DFT results

r2SCAN+rVV10 run on Tl9NpTe6 in #87 finished: calculated band gap = 0.6 eV
LAK run on SnP2S6 in #146 finished: calculated band gap = 1.7 eV; vs experimental value: band gap = 2.3 eV (layered rhombohedral R3, single crystal, UV-Vis-NIR transmission)
hybrid DFT (HSE06) run on CaMg2S3 in #15 finished: calculated band gap = 4.2 eV
hybrid DFT (HSE06) run on Ti3Se4 in #12, sheared by +3.6% between the [010] and [001] axes (remark: doubtful) finished: calculated band gap = 0.0 eV; vs experimental value: unstrained Ti3Se4 (C2/m): band gap = 0 eV (metallic, no gap)
hybrid DFT (HSE06) run on wurtzite CdS in P63mc finished: calculated band gap = 2.2 eV; vs experimental value: band gap = 2.5 eV
r2SCAN+rVV10 run on Hf3TiSe8 in R-3m finished: calculated band gap = 0.3 eV
hybrid DFT (HSE06) run on SrBe6ON4 in #15 finished: calculated band gap = 4.5 eV
hybrid DFT (HSE06) run on CaPt2ZnSn in #129 finished: calculated band gap = 0.0 eV
hybrid DFT (HSE06) run on HfTi2N4 in #63 finished: calculated band gap = 0.0 eV
hybrid DFT (HSE06) run on NbS3-I in P-1 finished: calculated band gap = 1.1 eV; vs experimental value: band gap = 1.0 eV (photoconduction edge)
r2SCAN+rVV10 run on NaPbZnCl5 in #15 finished: calculated band gap = 3.7 eV
DFT (r2SCAN) run on MnAl4 in #87 finished: calculated band gap = 0.0 eV
hybrid DFT (HSE06) run on LiRu3O8 in P21/c finished: calculated band gap = 1.4 eV
hybrid DFT (HSE06) run on FeV2Te4 in #12 finished: calculated band gap = 0.0 eV
hybrid DFT (HSE06) run on NaCa2EuF8 in #139 finished: calculated band gap = 5.3 eV
DFT (r2SCAN) run on Pt12CuIn3 in #123 finished: calculated band gap = 0.0 eV
HSEsol run on NbMo3Co3 in #187, uniaxial strain ∥ [11-20]: -1.5% finished: calculated band gap = 0.0 eV
r2SCAN+U+rVV10 run on FeICl5 in #15 finished: calculated band gap = 0.3 eV
hybrid DFT (HSE06) run on InAlTe3 in #14 finished: calculated band gap = 1.4 eV
hybrid DFT (HSE06) run on Cu2MnCl4 in #121 finished: calculated band gap = 3.1 eV
hybrid DFT (HSE06) run on Eu2SnBr6 in #166 finished: calculated band gap = 1.7 eV
hybrid DFT (HSE06) run on MgZn2As2 in #164, at the lattice parameters of MgZn2P2 finished: calculated band gap = 0.8 eV
vdW-DF run on B3PAsSb in #44, external pressure of 6 GPa finished: calculated band gap = 0.8 eV
DFT (r2SCAN) run on scheelite-type CaWO4 finished: calculated band gap = 4.5 eV